DFT results

MnPd2 (Pnma)
functional: PBEsol+DMFT at 600 K with a fixed double counting
magnetic-ion contribution to the states at the poorer edge of the DMFT gap (0 if there is no gap or a wide band sets it): 0.00 %

Na3SbO3 (I-43m), Va_O defect
functional: r²SCAN with HSE06 band edges
remark: further charges may be stable
0–0 transition energy for electron capture starting from charge state +1: 2.24 eV
Franck–Condon relaxation energy on electron trapping by the +1 charge state: 0.54 eV
⟨ħω⟩ (e⁻ capture, initial q = +1): 53 meV
S (Huang–Rhys, lower bound) for e⁻ capture at q = +1: 10.2
classical activation energy for non-radiative electron capture by a centre of charge +1: 1.36 eV
PL peak position for radiative electron capture by the +1 charge state: 1.71 eV

B7N5P2 (R3m)
functional: MACE-MPA-0 (machine-learned potential)
B0: 302 GPa

InGaAl2P4 (Amm2)
functional: r2SCAN
atomic volume: 22 Å³ per atom

MgZr3N (Cmcm), neutral Zr-on-Mg antisite, 30-atom cell
functional: r2SCAN
average outward displacement of the defect's nearest neighbors: -0.003 Å
largest displacement magnitude among host-lattice atoms: 0.086 Å

Cs3Cd(NO3)I4 (Pnma)
functional: r²SCAN+rVV10
electron band mass: 7.50 m_e

ferroelectric orthorhombic HfO2, Mg_Hf–Zr_Hf pair
functional: HSE06
remark: the host may rearrange around Mg_Hf–Zr_Hf(+1); the host may rearrange around Mg_Hf(+1)
association energy (Fermi level at the host's own trapped hole's level, > 0 is attractive): 0.48 eV

Hg2CrF8 (C2/m)
functional: r²SCAN+U+rVV10
Cr magnetic moment: 1.63 μ_B

PdCr2Te4 (I41/amd)
functional: r2SCAN
lattice parameter along the a axis: 7.986 Å
cell length c: 11.29 Å

Sb2S3 (R-3m), conduction-band electrons
functional: r²SCAN with spin–orbit coupling
remark: The undoped crystal's own electrons and holes change the coefficient by 10 μV/K or more up to 10¹⁸ per cm³ at 600 K and up to 10¹⁹ at 900 K, and the second set's often at heavier doping and lower temperature too. Those values hang on the gap, and on giving electrons and holes the same relaxation time. r2SCAN usually makes a gap too narrow. HSE06 gives these bands a gap of 0.70 eV
thermoelectric power at 900 K and a carrier density of 1e+18 cm⁻³: -78 μV/K
thermoelectric power at 900 K and a carrier density of 1e+19 cm⁻³: -244 μV/K
thermoelectric power at 900 K and a carrier density of 1e+20 cm⁻³: -147 μV/K

PbTiO3 (R-3c)
functional: r2SCAN
rigidity modulus: 88.2 GPa
Young's modulus E: 229 GPa
Poisson coefficient: 0.30
density: 8.26 g/cm³
B: 192 GPa
universal anisotropic index: 0.26
measured: PbTiO3 (P4mm): Young's modulus = 81 GPa (298 K); PbTiO3 (macedonite, tetragonal perovskite, P4mm): density = 7.82 g/cm³; PbTiO3 (tetragonal perovskite, P4mm): Poisson's ratio = 0.2, bulk modulus = 82.4 GPa (powder, 298 K, Birch-Murnaghan fit, K0' fixed at 4, diamond-anvil X-ray diffraction)

NbZrS3Te (P3m1)
functional: r²SCAN+D3(BJ)
lowest Γ-point phonon frequency excluding acoustic modes (imaginary reported as negative): 28.86 cm-1

ZrGaAl2 (I4/mmm)
functional: vdW-DF2
DOS within ~0.2 eV of EF: 0.316 states/eV per atom
⟨vF⟩: 6.607 10⁵ m/s

Lu2O3 (Ia-3)
functional: r2SCAN
wavenumber ν̃ of the most intense IR line: 286 cm-1
IR intensity of the most intense mode: 1664 km/mol
sum of infrared (IR) band intensities: 3669 km/mol
highest infrared-active longitudinal optical mode frequency: 617 cm-1

Ag2Ti4O9 (C2/m), C_O defect, site multiplicity 4, Wyckoff letter i, coordinates 0.48, 0, 0.14
functional: r²SCAN with HSE06 band edges
0–0 transition energy for electron capture starting from charge state +4: 1.69 eV
Franck–Condon relaxation energy on electron trapping by the +4 charge state: 0.62 eV
⟨ħω⟩ (e⁻ capture, initial q = +4): 38 meV
free-to-bound emission linewidth at 300 K (electron capture in charge state +4): 0.46 eV

AgAuTeSe3 (P21/m), Au vacancy
functional: HSE06
trap level Et − Ev (+1/0): 0.20 eV
trap depth Ec − Et (+1/0): 0.02 eV

AlWN3 (Ama2)
functional: TASK
calculated energy band gap: 2.3 eV

LiYSe2 (R-3m)
functional: HSE06
calculated energy band gap: 2.4 eV

CaAu2O4 (I41/a)
functional: r²SCAN+U
κL along a at 300 K (BTE, r2SCAN+U): 10.98 W/mK
lattice contribution to the thermal conductivity along b at 300 K (Peierls–Boltzmann equation, r2SCAN with a Hubbard U correction): 10.98 W/mK
c-axis lattice thermal conductivity at 300 K from the Boltzmann transport equation with r2SCAN+U: 11.99 W/mK
largest eigenvalue of κ_lat (r2SCAN+U, phonon BTE, T = 300 K): 11.99 W/mK
phonon mean free path at 50% cumulative lattice thermal conductivity at 300 K (BTE, r2SCAN+U): 70.4 nm
r2SCAN+U BTE mean phonon thermal conductivity at 300 K neglecting phonon-isotope scattering: 11.35 W/mK

MnAl2I2Br6 (C2/m)
functional: r²SCAN+U+rVV10
zz component of the Mn electric-field-gradient tensor in its principal axis system: 1.58 ×10²¹ V/m²
manganese electric field gradient (EFG) asymmetry parameter: 0.67
modulus of the manganese nuclear quadrupole coupling e²Qq/h: 12.6 MHz
position of the highest-frequency peak in the manganese NQR spectrum: 3.52 MHz
zz component of the Al electric-field-gradient tensor in its principal axis system: -1.25 ×10²¹ V/m²
aluminum electric field gradient (EFG) asymmetry parameter: 0.46

TaCoGe (F-43m)
functional: r2SCAN
slope of Eg versus pressure: 4.4 meV/GPa
calculated band-gap deformation potential dE_g/d ln V: -0.91 eV
calculated rate of change of the minimum vertical gap with the natural logarithm of volume: -0.91 eV
B: 206 GPa

In4C6Te5 (P3)
functional: HSE06
calculated minimum vertical gap between the valence and conduction bands: 0.05 eV

Al2Sn2Se3S (Fmm2), -4.5% uniaxial strain along [010], other dimensions held
functional: PBEsol
lowest Γ-point phonon frequency excluding acoustic modes (imaginary reported as negative): 47.97 cm-1

C14H18Cl2N2O2 (P-1)
functional: r²SCAN+rVV10
H–N nearest-neighbor distance: 1.02 Å
C–H nearest-neighbor distance: 1.08 Å
C–O nearest-neighbor distance: 1.23 Å
C–C nearest-neighbor distance: 1.39 Å
C–Cl nearest-neighbor distance: 1.81 Å

MoPt12Ga3 (P4/mmm)
functional: r2SCAN
B0: 243 GPa

K2(SH)I (P21/m)
functional: HSE06
calculated energy band gap: 4.7 eV

UO2Br2·3H2O (P21/c)
functional: r²SCAN+rVV10
atomic volume: 14 Å³ per atom
measured: volume = 14.55 Å³/atom (193 K, diffraction)

ZnRh2O4 (Fd-3m)
functional: r2SCAN
electronic dielectric constant: 7.19
ionic contribution to the dielectric constant: 3.84
refractive index n: 2.68
double refraction: 0.000
sub-bandgap reflectance: 0.209
electronic polarizability αe: 12.4 Å³ per formula unit

rhombohedral IrF3 (01-12)/monoclinic TaON (100)
functional: r²SCAN+rVV10
ideal work of separation: 1.96 J m-2
minimum atom–atom distance between film and substrate: 2.02 Å
interfacial dipole: 1.39 eV

PaNpO4 (R-3m)
functional: r2SCAN
spacing between the uppermost valence band and the next one of like spin: 0.07 eV

U2IrZn3 (P63/mmc)
functional: r2SCAN
rigidity modulus: 59 GPa
Young's modulus E: 150 GPa

Pm-3m TlBr(100) on I4/mmm Ba2ZrS4(001)
functional: r²SCAN+rVV10 with HSE06 band edges
VBO (TlBr relative to Ba2ZrS4): -0.141 eV
CBO (TlBr relative to Ba2ZrS4): 0.347 eV